Compound; Symmetry; System; Functional; Result; measured
RaPb2As2; R-3m; -; r²SCAN+rVV10; "D_calc 8.04 g/cm3; ΔE vs. competing phases -87 meV atom⁻¹; cohesive energy E_c 3.43 eV atom⁻¹"; -
Li; Im-3m; -2.25% biaxial strain in the (111) plane; GGA-PBEsol; average volume per atom 19.6 Å³/atom; unstrained Li (Im-3m): volume 21.63 Å³/atom (293 K, diffraction)